DFT results

Nb₂₈.₅₇O₇₁.₄₃ glass, substitutional Ag on the Nb site (AgNb) / DFT-HSE06 (remark: this method missed its lab check; a learned potential made the glass; only 3 of 6 sites gave a value) / standard deviation over sites of the vertical level above valence band (charge -2 to -1): 0.15 eV / standard deviation over sites of the vertical level above valence band (charge -2 to -3): 0.23 eV
La₂MgRh₂ [Immm] / DFT-r2SCAN / reflectance (450 nm): 48 % / reflectance (550 nm): 47 % / reflectance (633 nm): 49 % / reflectance (650 nm): 50 %
Cu₃AsO₃ [R3c], NM calculation / r2SCAN+U / energy of formation: -0.8 eV per atom
HfTa₈MoGa₂ [Cccm] / DFT-r2SCAN / energy of formation: -0.1 eV per atom
Y6Rh5Zn [Immm] / DFT-r2SCAN / elastic constant (C44): 36.8 GPa / elastic constant (C55): 40.4 GPa / elastic constant (C66): 37.3 GPa
MgAu2O4 [I41/a] / r2SCAN with spin–orbit coupling / undoped Seebeck coefficient (a, 900 K): 865 μV/K / undoped Seebeck coefficient (c, 900 K): -928 μV/K
Sc₃ZrSn₂N₂ [P3m1] / DFT-r2SCAN / reflectance (450 nm): 50 % / reflectance (550 nm): 53 % / reflectance (633 nm): 50 % / reflectance (650 nm): 49 %
SnGe₂O₆ [C2/c] / DFT-r2SCAN / electron density of states mass: 0.35 m_e / effective density of conduction states at 300 K: 5.1e+18 per cm³ / distance to the next conduction band: 2.98 eV / hole mass: 3.7 m_e / hole density of states mass: 4.4 m_e / effective density of valence states at 300 K: 2.4e+20 per cm³
TaTi₂Ni₆Al₃ [Immm] / EAM (force field) / volume: 14 Å³ per atom
Cs₂LiAmBr₆ [Fm3̄m] / r2SCAN+rVV10 / energy above hull: 0.0 meV/atom / cohesive energy: 3.43 eV/atom / density: 4.88 g/cm³ / formation energy with spin-orbit coupling: -1.966 eV/atom
CoPdNi₂ [R3m], (0001) in-plane biaxial strain of +2.4%, no out-of-plane cell relaxation / DFT-HSE06 / computed band gap: 0.0 eV
α-As₂Te₃ [C2/m] / PBEsol, Reuss's bound, as under hydrostatic pressure / bulk modulus: 29 GPa [experiment: bulk modulus 24 GPa (powder, high-pressure X-ray diffraction)]
Lu2RhIr [Fm-3m] / DFT-r2SCAN / plasma frequency: 4.05 eV / rms Fermi velocity: 6.15 ×10⁵ m/s / resistivity times mean free path: 19.9 ×10⁻¹⁶ Ω m²
C₇H₅N₄Tl [C2/c] / r2SCAN+rVV10 / energy of formation: 0.1 eV per atom
Hf₃TiAs₄ [P3m1] / DFT-r2SCAN / interband ε2 (3 eV): 11 / interband ε2 (5 eV): 9.5
Ir₃Au [R3̄m] / DFT-PBEsol / volume: 15 Å³ per atom